* Pt7GaGe2Bi2 (I4/mmm, tetragonal): r²SCAN density of states at the Fermi level 0.50 per eV per atom
* LaRhSn2 (Cmcm, orthorhombic), (001)-oriented surface, 4.6 Å film: HSE12 calculated band-gap energy 0.0 eV
* Ti2Rh2Au (P4/mbm, tetragonal): r²SCAN real part of the dielectric function at 633 nm 8.2, ε″(633 nm) 25
* AgZn2BO4 (I-42m, tetragonal): r²SCAN ΔEf -1.6 eV per atom
* BaMo2O4(PO4)2 (P21/c, monoclinic): r²SCAN constant-volume specific heat capacity at 298 K 0.489 J/(g K)
* h-BN (P63/mmc, hexagonal), -1.5% biaxial strain in the (0001) plane: HSE06@PBE calculated minimum direct energy gap 4.973 eV; vs experiment: BN (hexagonal (layered), P63/mmc): smallest direct gap 6.42 eV (film, 300 K, photocurrent excitation spectroscopy)
* ordered In0.25Al0.75Sb (P-43m, cubic), Sb-on-In antisite defect: r2SCAN+rVV10 with HSE06 band edges (remark: further charges may be stable) no. of unpaired electrons for defect charge +2 0.00, no. of unpaired electrons for defect charge +1 1, no. of unpaired electrons for defect charge 0 0.00
* Hf3N2 (R-3c, rhombohedral): r²SCAN mean Bader charge on hafnium atoms 1.30 e, mean Bader charge on nitrogen atoms -1.96 e